Computed values

Ir4Si5 (P21/m) was studied in r2SCAN, where its shear modulus G equals 108 GPa and its modulus of elasticity in tension equals 277 GPa. orthorhombic Fe6NiPt (Cmmm) was studied in r2SCAN, where its ratio of absorption cross-section to particle volume for a small sphere suspended in water at wavelengths of 400 to 700 nm equals 17 μm²/μm³ and its ratio of absorption cross-section to particle volume for a small sphere suspended in water at wavelengths of 700 to 1350 nm equals 4.6 μm²/μm³. Within PBEsol, trigonal BaPdBiO6 (P312) is found to have a formation enthalpy of -1.15 eV/atom. cubic Ba2MgWO6 (Fm-3m) (keeping the Ba2CdWO6 lattice) was studied in r2SCAN, where its lowest zone-center optical phonon frequency (negative if imaginary) equals 98.07 cm^-1, its orientationally averaged electronic relative permittivity ε_r,∞ equals 4.123, its static refractive index n(0) averaged over directions equals 2.031 and its linear birefringence (e-ray index minus o-ray index) equals 0.000. Within r2SCAN, cubic NaBC4N4 (Fd-3m) is found to have a V/N of 20.5 Å^3/atom. Ga5As3S3 (Pmm2) was studied in r2SCAN, where its max. polar LO freq. equals 432 cm^-1. orthorhombic HfZr2NiPt2Al3 (Amm2) was studied in r2SCAN, where its formation enthalpy equals -0.98 eV/atom. P-type carriers in rock-salt ZrC was studied in r2SCAN + SOC (remark: The undoped crystal's own electrons and holes change the coefficient by 10 μV/K or more up to 10²¹ per cm³ at 300 K, up to 10²¹ at 600 K and up to 10²¹ at 900 K, and the second set's often at heavier doping and lower temperature too. Those values, of which some even have their sign reversed, hang on the overlap, and on giving electrons and holes the same relaxation time. r2SCAN can close a real gap. HSE06 gives these bands no gap), where its thermoelectric power (TEP) at 300 K with doping of 1e+18 per cubic centimetre equals -10 μV K⁻¹, its thermoelectric power (TEP) at 300 K with doping of 1e+19 per cubic centimetre equals -9 μV K⁻¹, its thermoelectric power (TEP) at 300 K with doping of 1e+20 per cubic centimetre equals -9 μV K⁻¹ and its thermoelectric power (TEP) at 300 K with doping of 1e+21 per cubic centimetre equals 1 μV K⁻¹. orthorhombic V6Si5 (Ibam) was studied in r2SCAN, where its largest atom-resolved magnetic moment equals 0.90 μB, its magnetization equals 0.11 T, its magnitude of the spin polarization at the Fermi level equals 16 % and its FM stabilisation energy against the most favourable competing order equals 10 meV per magnetic atom. Within r2SCAN+rVV10, monoclinic Cu(IO3)2·2H2O (P21/c) is found to have a V/N of 11.2 Å^3/atom. When it is measured, the volume is 11.73 Å³/atom (diffraction). Se-Si glass (22 at.% Si, balance Se) was studied in r2SCAN+rVV10 (remark: a learned potential made the glass; this method failed its lab check; its conductivities tend to be low), where its 600 K thermal conductivity by the Allen-Feldman (AF) method equals 0.140 W/mK. rhombohedral Sn2Ge2SSe3 (R3m) (ε_[11-20] = -0.75%, uniaxial) was studied in PBEsol (remark: doubtful: it relaxed to a cell whose proportions differ from the given one's by over 8%), where its lowest zone-center optical phonon frequency (negative if imaginary) equals 25.46 cm^-1. Within PBEsol+DMFT, rhombohedral Hf3VSe8 (R-3m) is found to have a calculated bandgap of 0.00 eV. Within r2SCAN, monoclinic Hf4Pd2In5 (P2/m) is found to have a ratio of absorption cross-section to particle volume for a small sphere suspended in water at wavelengths of 400 to 700 nm of 14 μm²/μm³ and a ratio of absorption cross-section to particle volume for a small sphere suspended in water at wavelengths of 700 to 1350 nm of 4.4 μm²/μm³. Within PBEsol, Sc6Fe2Pb (Immm) is found to have a bulk elastic modulus of 77 GPa. Li4CuI5 (R3m) was studied in r2SCAN+rVV10, where its formation enthalpy equals -1.11 eV/atom. Within HSE06 + SOC, p-type carriers in tetragonal MgMoO4 (I41/amd) is found to have a maximum power factor divided by relaxation time at 300 K of 31 ×10¹⁰ W/(m K² s), a maximum power factor divided by relaxation time at 600 K of 52 ×10¹⁰ W/(m K² s) and a maximum power factor divided by relaxation time at 900 K of 59 ×10¹⁰ W/(m K² s). orthorhombic LaAgOS (Cmme) was studied in PBEsol, where its formation enthalpy equals -2.06 eV/atom. a (001)-oriented monoclinic BaScAuTe3 surface (P21/m) (slab thickness = 9.6 Å) was studied in HSEsol, where its calculated bandgap equals 1.38 eV. orthorhombic RuB2 (Pmmn) was studied in HSE06 + SOC, where its intrinsic Seebeck coefficient at 300 K with DOS scattering equals 5 μV K⁻¹, its intrinsic Seebeck coefficient at 600 K with DOS scattering equals 10 μV K⁻¹ and its intrinsic Seebeck coefficient at 900 K with DOS scattering equals 13 μV K⁻¹. monoclinic KNaTlF5 (C2/c) was studied in r2SCAN, where its E_hull equals 54 meV atom⁻¹, its E_coh equals 3.56 eV/atom, its density equals 4.22 g/cm^3 and its formation energy per atom including spin-orbit coupling equals -2.494 eV/atom. Ta substituting for Sb in monoclinic Bi4Sb2S9 (C2/c) was studied in the study of a defect in HSE06 (with r2SCAN+rVV10's lattice and size correction), where its donor ionisation energy E_C − E_D calculated with HSE06 equals 0.57 eV, its defect acceptor ionization energy E_A − E_V calculated with HSE06 equals 1.43 eV and its HSE06 trap depth of the deepest defect level, relative to the nearest band edge equals 0.57 eV. Within r2SCAN, monoclinic Mn5Pd6Ge (C2/m) is found to have an occupation n_4p per Ge atom of 3.1 and a band center ε_4p − E_F of occupied Ge states of -4.04 eV. An O vacancy in trigonal La2O2Se (P-3m1) was studied in DD-RSH-CAM (remark: further charges may be stable), where its double donor level (2+/+) above E_v equals 1.94 eV, its double donor level (2+/+) below E_c equals 1.99 eV, its donor level (+/0) above E_v equals 2.97 eV and its donor level (+/0) below E_c equals 0.96 eV.